Sc<sub>2</sub>WO<sub>6</sub> in P321, No. 150
functional: r2SCAN
valence-band separation E<sub>v1</sub> − E<sub>v2</sub>: 0.00 eV

polar orthorhombic HfO<sub>2</sub>, Co<sub>i</sub> diffusion, q=0, unpaired electrons: 1
functional: HSE06
migration energy along [0 0 1]: 1.60 eV

SrCPH<sub>6</sub>I<sub>3</sub> in Pm, No. 6
functional: r2SCAN
electron DOS effective mass: 0.54 mₑ
300 K effective density of conduction-band states N<sub>C</sub>: 9.9e+18 per cm³
energy separation to the next conduction band: 0.29 eV
hole effective mass m<sub>p</sub>*: 1.6 mₑ
hole density-of-states effective mass: 2.1 mₑ
effective DOS N<sub>v</sub> (T = 300 K): 7.5e+19 per cm³

Fe<sub>2</sub>Ga in Pnma, No. 62
functional: r2SCAN
total magnetic moment per atom: 1.67 Bohr magnetons per atom

K<sub>2</sub>InGaSn<sub>4</sub> in P2<sub>1</sub>2<sub>1</sub>2<sub>1</sub>, No. 19
functional: strained cells' levels (r2SCAN, without spin-orbit coupling)
conduction-band deformation potential: 2.7 eV

spinel NiCo<sub>2</sub>S<sub>4</sub>
functional: r2SCAN
root-mean-square band velocity at E<sub>F</sub>: 3.12 10⁵ m/s
plasma frequency along the a axis: 2.75 eV
plasma frequency along the b axis: 2.75 eV
plasma frequency along the c axis: 2.75 eV

cubic Ca<sub>2</sub>Ge, magnesium on the calcium site (Mg<sub>Ca</sub>), in the growth limit that most favours this defect
functional: r2SCAN with HSE06 band edges
formation energy with the Fermi level at midgap: 0.49 eV

BaGa2B2O7 in Cmcm, -4.5% biaxial strain in the (001) plane
functional: HSE06
volume: 11.8 Å³/atom
lab value: unstrained BaGa2B2O7 (Cmcm): volume = 12.36 Å³/atom (diffraction)

ZrTi<sub>2</sub>Pd<sub>4</sub>As<sub>4</sub> in Pm, No. 6
functional: r2SCAN
elastic modulus c<sub>11</sub>: 174 GPa
elastic modulus c<sub>12</sub>: 105 GPa
elastic modulus c<sub>13</sub>: 94.7 GPa
elastic modulus c<sub>22</sub>: 194 GPa
elastic modulus c<sub>23</sub>: 116 GPa
elastic modulus c<sub>33</sub>: 248 GPa

Mg<sub>2</sub>Ga<sub>2</sub>Se<sub>4</sub>S in P-3m1, No. 164
functional: the study of doping limits (r2SCAN+rVV10, against HSE06's band edges)
upper limit of the Fermi level under n-type doping, measured down from the CBM: 0.21 eV
p-type pinning energy relative to the VBM: 0.05 eV

FeNp2N3 in Immm
functional: r2SCAN
absolute value of the spin moment μ<sub>S</sub> at the Fe site (SOC included): 2.16 μ_B
absolute value of the spin moment μ<sub>S</sub> at the Np site (SOC included): 2.68 μ_B
absolute value of the spin moment μ<sub>S</sub> at the N site (SOC included): 0.14 μ_B
total spin magnetic moment with spin-orbit coupling: 4.00 μB per formula unit

PbTiO<sub>3</sub>/Ca<sub>0.5</sub>Pb<sub>0.5</sub>Sn<sub>0.25</sub>Ti<sub>0.75</sub>O<sub>3</sub>, coherently strained to (001)-oriented LSAT
functional: a dielectric-dependent hybrid + spin-orbit coupling
remark: this method failed a lab check: barrier for electrons
ΔE<sub>c</sub> (Ca<sub>0.5</sub>Pb<sub>0.5</sub>Sn<sub>0.25</sub>Ti<sub>0.75</sub>O<sub>3</sub> relative to PbTiO<sub>3</sub>): 0.155 eV

NbGaSi in Cmcm, No. 63
functional: r2SCAN with the coupling to phonons
γ (r2SCAN, with SOC correction if any): 1.81 mJ/(mol K²)

Zn<sub>2</sub>Mo<sub>3</sub>O<sub>8</sub> in P6<sub>3</sub>mc, No. 186, temperature: 300, mass of: Zn, mass: 24.3
functional: Boltzmann equation in r2SCAN+U, with Zn's mass set to 24.3
relative coherence contribution to the lattice thermal conductivity at 300 K (BTE, r2SCAN+U, mass of one element modified): 3.22 %
relative contribution of four-phonon processes to the scattering of heat-carrying modes at 300 K, from the r²SCAN+U Boltzmann transport equation with the atomic mass of one element modified: 3.5 %
phonon mean free path at 50% cumulative lattice thermal conductivity at 300 K (BTE, r2SCAN+U, one element's mass changed): 60.7 nm
a-axis lattice thermal conductivity at 300 K (BTE, r2SCAN+U, atomic mass of one element modified): 14.50 W m⁻¹ K⁻¹
κ<sub>ph</sub> along b (300 K, Peierls–Boltzmann equation, r²SCAN+U, mass substitution on one element): 14.50 W m⁻¹ K⁻¹
r²SCAN+U Boltzmann transport lattice thermal conductivity κ<sub>lat</sub> along c at 300 K with one element assigned a different mass: 7.58 W m⁻¹ K⁻¹

CeIn2GaI6 in R3
functional: r2SCAN+U
effective mass of electrons: 36.00 mₑ

Y2PdPtAl4 in Amm2
functional: r2SCAN
elastic modulus c<sub>11</sub>: 156 GPa
elastic modulus c<sub>12</sub>: 98.0 GPa
elastic modulus c<sub>13</sub>: 42.5 GPa
elastic modulus c<sub>22</sub>: 197 GPa
elastic modulus c<sub>23</sub>: 72.5 GPa
elastic modulus c<sub>33</sub>: 146 GPa

ZrW<sub>2</sub>O<sub>8</sub> in P-3m1, No. 164, (0001)-oriented surface
functional: r2SCAN
valence band maximum below the vacuum level: 9.35 eV

AlSi<sub>6</sub> in Imma, No. 74
functional: r2SCAN
formation energy per atom: 0.04 eV/atom

K<sub>2</sub>Sr(SeO<sub>4</sub>)<sub>2</sub> in R-3m, No. 166
functional: r2SCAN shifted to the HSE06 gap
direct optical absorption onset E<sub>onset</sub> at 1 μm⁻¹: 6.70 eV
calculated optical absorption onset relative to E<sub>g</sub>: 0.65 eV
direct optical absorption onset E<sub>onset</sub> at 10 μm⁻¹: 7.11 eV
absorption coefficient at 589 nm from direct transitions: 0.00 per μm
ideal solar conversion efficiency of a 0.5 micron thick PV cell without phonon-assisted absorption: 0.0 %

KTl₂CeCl₆ in P2₁/c, no. 14
functional: HSE06
calculated lowest direct bandgap: 4.67 eV

Sr2Ir2ZnGa in Ibam
functional: r2SCAN
Sr 4d partial density of states at the Fermi level per eV per Sr atom: 0.19
Ir 5d partial density of states at the Fermi level per eV per Ir atom: 0.17
Zn 3d partial density of states at the Fermi level per eV per Zn atom: 0.008
Ga 4s partial density of states at the Fermi level per eV per Ga atom: 0.063
Ga 4p partial density of states at the Fermi level per eV per Ga atom: 0.080

film of K<sub>2</sub>Se<sub>3</sub> (100) (Cmc2<sub>1</sub>) on GeAsSe (001) (Pnna)
functional: r2SCAN+rVV10 with HSE06 band edges
ΔE<sub>v</sub> (K<sub>2</sub>Se<sub>3</sub> relative to GeAsSe): 0.40 eV
ΔE<sub>c</sub> (K<sub>2</sub>Se<sub>3</sub> relative to GeAsSe): -0.39 eV

TaVO4 in I41md
functional: r2SCAN
remark: without scattering by spins
phononic thermal conductivity κ<sub>ph</sub> parallel to the crystallographic a axis at 300 K from the BTE at the r2SCAN level: 11.13 W m⁻¹ K⁻¹
lattice thermal conductivity along the b axis at 300 K (BTE, r2SCAN): 11.13 W m⁻¹ K⁻¹
phonon thermal conductivity along the c axis at 300 K from r2SCAN Boltzmann transport calculations: 10.60 W m⁻¹ K⁻¹
isotopically pure average lattice thermal conductivity at 300 K (r2SCAN, BTE): 10.95 W m⁻¹ K⁻¹
LTC in the direction of easiest heat flow at 300 K from the phonon Boltzmann equation at the r2SCAN level: 11.13 W m⁻¹ K⁻¹

K<sub>2</sub>BaMo<sub>2</sub>O<sub>8</sub> in R-3m, No. 166
functional: HSE06
ε<sub>∞</sub>: 2.87
refractive index n: 1.69
birefringence Δn: 0.049
optical reflectivity at photon energies below E<sub>g</sub>: 0.066
electronic contribution to the polarizability: 20.4 Å³ per formula unit

YSc<sub>2</sub>Zr<sub>3</sub>N<sub>6</sub> in C2/m, No. 12
functional: r2SCAN
elastic modulus c<sub>11</sub>: 448 GPa
elastic modulus c<sub>12</sub>: 114 GPa
elastic modulus c<sub>13</sub>: 123 GPa
elastic modulus c<sub>22</sub>: 448 GPa
elastic modulus c<sub>23</sub>: 124 GPa
elastic modulus c<sub>33</sub>: 432 GPa

ZrTiN2 in P4/mmm, Ti and Zr on each other's sites, charge: 0
functional: r2SCAN
energy cost of swapping two nearby atoms: -0.31 eV

CaAl2SiO6 in Cc, Ce on Ca's site
functional: HSE06
remark: further charges may be stable
(2+/+) CTL above the VBM: 1.49 eV
(2+/+) CTL below the CBM: 5.15 eV
(+/0) CTL above the VBM: 6.03 eV
(+/0) CTL below the CBM: 0.62 eV

VZn<sub>7</sub> in Fm-3m, No. 225, neutral zinc vacancy defect (Va<sub>Zn</sub>) (next to 12 Zn), in the vanadium-rich limit, using a cell of 32 atoms
functional: r2SCAN+D3(BJ)-ATM
remark: doubtful: the cells may be in different spin or electronic states, so their differences needn't come from the stated change
defect formation enthalpy ΔH<sub>f</sub>: -0.05 eV

WMoSe2S2 in P-6m2
functional: HSE06
calculated lowest direct bandgap: 1.45 eV
calculated energy gap including spin-orbit interaction: 1.21 eV
lab value: WMoSe2S2 (alloy, P63/mmc): optical gap = 1.74 eV (nanostructure, UV-Vis absorbance)

YPS<sub>4</sub> in P-1, No. 2
functional: r2SCAN+rVV10
volume: 23.6 Å³/atom
lab value: YPS4 (I41/acd): volume = 22.47 Å³/atom (diffraction)

Cs<sub>2</sub>KLaBr<sub>6</sub> in P2<sub>1</sub>/c, No. 14
functional: r2SCAN+rVV10
d<sub>NN</sub>(La–Br): 2.92 Å
d<sub>NN</sub>(K–Br): 3.15 Å
d<sub>NN</sub>(Cs–Br): 3.60 Å

scheelite HfGeO<sub>4</sub>
functional: HSE06
calculated lowest direct bandgap: 6.36 eV